Calculated properties

[DFT-LDA] Sn4Hg2S3Te3 in Pm (remark: doubtful: it includes the strain energy of another functional's geometry): formation energy = -0.28 eV per atom
[r²SCAN+D4] GeSe in Cmcm, orbitals: Ge Se: depth of a free layer's highest filled level below the vacuum's = 4.78 eV, step in the vacuum level across a free layer = 0.00 eV, calculated excess of a free layer's band gap over the crystal's = 0.00 eV, net moment of a free layer = 0 μB per nm², exfoliation energy = 15.3 meV/Å²
[r2SCAN meta-GGA] Yb2Ge2O7 in Fd-3m: electron density of states mass = 6.6 m_e, effective density of conduction states at 300 K = 4.2e+20 per cm³, distance to the next conduction band of its spin = 0.03 eV, distance to the conduction bottom of the other spin = 2.97 eV, hole mass = 24 m_e, hole density of states mass = 15 m_e
[WC] lutetium gold oxide Lu3AuO6 in P-1 (remark: doubtful: it includes the strain energy of another functional's geometry): formation energy = -2.83 eV per atom
[HSE06 with spin–orbit coupling] In0.5Ga0.5P/In0.75Al0.0625Ga0.1875P on GaAs(001): electron barrier from the first layer into the second = -0.167 eV, hole barrier from the first layer into the second = -0.0670 eV, calculated first layer's gap = 1.94 eV, calculated second layer's gap = 1.71 eV
[r2SCAN meta-GGA] BaSn in Cmcm: nearest neighbours (Sn–Sn) = 2.98 Å, nearest neighbours (Ba–Sn) = 3.66 Å
[r2SCAN meta-GGA] Mn3Co2 intermetallic in R-3m (remark: metallic, and in good metals electrons carry most of the heat): bulk over shear modulus = 1.56, longitudinal sound speed = 5.48 km/s, transverse sound speed = 3.22 km/s, mean sound speed = 3.57 km/s, Debye temperature = 460 K, minimum lattice thermal conductivity = 1.2 W/(m K)
[r²SCAN+rVV10] Ta2AlC(0001)/GaSb(110) (remark: this method failed a lab check: work of separation): work of separation = 2.72 J/m²
[r2SCAN meta-GGA] barium lanthanum zinc silicide BaLaZn2Si2 in P-3m1: colour CIELAB (L*) = 70, colour CIELAB (a*) = 7, colour CIELAB (b*) = 2, colour CIELAB (C*) = 7
[HSE06 hybrid DFT] B3Si in Imma, Tl_Si center (site 1 of 2), 1 of 16 replaced (remark: doubtful: the cell isn't fully relaxed): substitution energy = 3.00 eV
[r2SCAN meta-GGA] radium zinc iridium oxide Ra2ZnIrO6 in Fm-3m: electrons per atom (filled shells, Zn 3d) = 9.9, band centre from the valence band top (filled shells, Zn 3d) = -5.58 eV, electrons per atom (filled shells, Ir 5d) = 6.1, band centre from the valence band top (filled shells, Ir 5d) = -4.83 eV, electrons per atom (filled shells, O 2p) = 5.1, band centre from the valence band top (filled shells, O 2p) = -2.68 eV
[r²SCAN+U shifted to the HSE06 gap] maricite-type AgMnVO4: onset of direct absorption at 1 per μm = 3.34 eV, calculated onset above band gap = 0.18 eV, onset of direct absorption at 10 per μm = 3.41 eV, direct absorption at 589 nm = 0.00 per μm, efficiency of an ideal solar cell 0.5 μm thick by direct absorption = 2.0 %
[a model fitted to full electron-phonon transport (PBEsol, on bands fitted to HSE06's, with spin-orbit coupling)] rubidium silver phosphide Rb3Ag3P2 in R-3m: best power factor with holes, as a mean over directions, by a model fitted to full matrix elements = 6.9 μW/(cm K²)
[r2SCAN meta-GGA] L21 Fe2VGe: electrons per atom (filled shells, Fe 3d) = 7.0, band centre from the Fermi level (filled shells, Fe 3d) = -2.42 eV, electrons per atom (filled shells, V 3d) = 4.0, band centre from the Fermi level (filled shells, V 3d) = -2.60 eV, electrons per atom (filled shells, Ge 4s) = 1.4, band centre from the Fermi level (filled shells, Ge 4s) = -10.56 eV
[r2SCAN meta-GGA] thallium nickel chromium sulfide TlNiCrS3 in P21/m: magnetisation = 0.11 T, spin polarisation at Fermi level = 43 %
[HSE06 hybrid DFT] aluminum rhodium oxide Al2Rh4O9 in P-3c1: calculated least direct gap = 3.16 eV, density = 6.89 g/cm³, energy above competing phases = 68 meV/atom
[r²SCAN+U+rVV10] MnSbF2 in R-3m: calculated band gap with spin-orbit coupling = 0.00 eV
[r2SCAN meta-GGA] MnIr2Al3 intermetallic in P4/mmm: bulk modulus = 169 GPa
[r2SCAN meta-GGA] SrCuAlGe2 in I-4m2: interband ε2 (3 eV) = 18, interband ε2 (5 eV) = 8.4
[DFT (PBEsol)] antiferrodistortive SrTiO3, uniaxial strain ε = +2% along [100]: lowest optical phonon at the zone centre (negative if imaginary) = -135.3 cm⁻¹, mean electronic relative permittivity = 6.343, long-wavelength refractive index (mean over directions) = 2.519; vs observed: unstrained SrTiO3 (Pm-3m): refractive index = 2.409 (single crystal, at 589 nm, Verneuil boule); unstrained SrTiO3 (perovskite, Pm-3m): electronic permittivity = 5.2
[r2SCAN meta-GGA] YbH2 in Fm-3m: volume = 11.8 Å³ per atom; vs observed: volume = 12.13 Å³/atom (diffraction)
[r²SCAN with HSE06 band edges] MgTeO4 in P2/c, Mg_Te center (remark: further charges may be stable): zero phonon line (electron capture at charge 0) = 2.13 eV, classical barrier to nonradiative capture (electron capture at charge 0) = 0.02 eV
[CCSD(T) embedded in RPA+] Si, interstitial iron diffusion, q = 0, unpaired electrons: 2 (remark: The program warned of embedding_open_shell_cut): migration barrier (in all three dimensions) = 0.82 eV
[r2SCAN meta-GGA] Ti2PtZn2 intermetallic in I4/mmm: mean Bader charge (Ti) = 1.23 e, mean Bader charge (Pt) = -1.46 e, mean Bader charge (Zn) = -0.49 e
[HSEsol] titanium indium silicide Ti2InSi in P4/mmm (remark: doubtful): mean Fermi velocity = 4.867 10⁵ m/s
[HSE06 hybrid DFT] silver iridium fluoride AgIrF6 in C2/m: sizes of the largest moments within atomic spheres (Ir) = 0.93 μB, sizes of the largest moments within atomic spheres (F) = 0.14 μB
[r²SCAN with spin–orbit coupling] thulium copper germanide TmCuGe in P63/mmc, conduction-band electrons (remark: The undoped crystal's own electrons and holes change the coefficient by 10 μV/K or more up to 10²¹ per cm³ at 300 K, up to 10²¹ at 600 K and up to 10²¹ at 900 K, and the second set's often at heavier doping and lower temperature too. Those values hang on the overlap, and on giving electrons and holes the same relaxation time. r2SCAN can close a real gap. In the DFT code and without spin-orbit coupling, HSE06 gives these bands no gap): Seebeck coefficient at 300 K (doping 1e+18 per cm³) = -12 μV/K, Seebeck coefficient at 300 K (doping 1e+19 per cm³) = -12 μV/K, Seebeck coefficient at 300 K (doping 1e+20 per cm³) = -12 μV/K, Seebeck coefficient at 300 K (doping 1e+21 per cm³) = -13 μV/K
[r²SCAN with HSE06 band edges] NZP-type BaZr4(PO4)6, Cl_O center, 18f (0.07, 0.22, 0.7): emission width at 300 K (hole capture at charge -1) = 0.90 eV
[r²SCAN+rVV10] C14H15NO2S in P-1: energy above hull = 177 meV/atom, cohesive energy = 4.89 eV/atom, density = 1.43 g/cm³
[r²SCAN+rVV10] cesium yttrium copper chloride CsYCuCl5 in C2/c: nearest neighbours (Cu–Cl) = 2.32 Å, nearest neighbours (Y–Cl) = 2.61 Å, nearest neighbours (Cs–Cl) = 3.32 Å
[r2SCAN meta-GGA] titanium tungsten nitride Ti2W2N3 in I4/mmm: formation energy = -1.11 eV per atom
[r2SCAN meta-GGA] Ba3(PO4)2 in P21/c: field gradient Vzz (P) = -0.38 ×10²¹ V/m², field gradient's asymmetry (P) = 0.69